{"compound": "4Hc-tantalum diselenide", "system": "+1% biaxial strain in the (0001) plane, other dimensions held", "expt.": "unstrained TaSe2 (P63/mmc): band gap 0 eV (a metal, no gap)", "method": "r²SCAN", "computed electronic band gap [eV]": 0.00}
{"compound": "Mg2Ru2Sn", "space_group": "P4/mbm", "method": "r²SCAN", "Vzz(Mg) [×10²¹ V/m²]": 1.97, "magnesium electric field gradient (EFG) asymmetry parameter": 0.55, "magnitude of the Mg quadrupole coupling constant [MHz]": 9.46, "highest-frequency Mg NQR line [MHz]": 2.70, "Vzz(Ru) [×10²¹ V/m²]": 7.59, "ruthenium electric field gradient (EFG) asymmetry parameter": 0.17}
{"compound": "Ni7ZnP2", "space_group": "I4/mmm", "method": "r²SCAN", "width of the hyperbolic region [eV]": 0.00, "average imaginary part of the interband relative permittivity (800–2500 nm)": 44}
{"compound": "Bi3SbS6", "space_group": "P21/m", "method": "r2SCAN+rVV10", "modulus of rigidity (G) [GPa]": 11.6, "Young's modulus [GPa]": 31.3, "ν": 0.35, "theoretical density [g/cm³]": 6.02, "bulk modulus under hydrostatic loading [GPa]": 32.3, "universal elastic anisotropy index": 9.3}